DFT-PBEsol gives MgZnO2 in P-4m2 a bulk modulus B of 133 GPa.

r2SCAN+rVV10 predicts that Rh4Pt2Hg7Pb5 in Cm has a bulk modulus B of 95 GPa.

DFT-r2SCAN predicts that Mo3Ag in Pm-3m has a bulk modulus B of 235 GPa.

DFT-r2SCAN predicts that GdYAl2O6 in P21/m has a bulk modulus B of 206 GPa.

r2SCAN+rVV10 predicts that KSrSb in Pnma has a bulk modulus B of 22 GPa.

DFT-PBE predicts that GdAg2 in I4/mmm has a bulk modulus B of 68 GPa.

PET-OMAD-S (machine-learned potential) predicts that rock-salt CsCl in Fm-3m has a bulk modulus B of 15 GPa. In the lab, CsCl (CsCl structure, Pm-3m) shows a bulk modulus of 17.3 GPa (300 K).

DFT-PBEsol gives lead(II) titanate in P4mm a bulk modulus B of 85 GPa. Measurements on it find a bulk modulus of 81.56 GPa.

PET-OMAD-S (machine-learned potential) gives PbGe in F-43m a bulk modulus B of 39 GPa.

DFT-PBE gives HoTa4C5 in I4/m a bulk modulus B of 280 GPa.

DFT-r2SCAN gives gamma′-NbCo3 (non-spin-polarized) a bulk modulus B of 258 GPa.

DFT-PBEsol gives chalcopyrite silver gallium ditelluride a bulk modulus B of 49 GPa. Experimentally, it has a bulk modulus of 41.21 GPa (powder).

DFT-PBEsol gives Ba2Mg4BiAs3 in Cm a bulk modulus B of 45 GPa.

DFT-r2SCAN gives LaRu2IrBe2 in Cmmm a bulk modulus B of 165 GPa.

r2SCAN+rVV10 gives SrICl in P-62m a bulk modulus B of 36 GPa.

DFT-PBEsol predicts that Zn2STe in P-4m2 (+3% biaxial strain in the (001) plane) has a bulk modulus B of 56 GPa.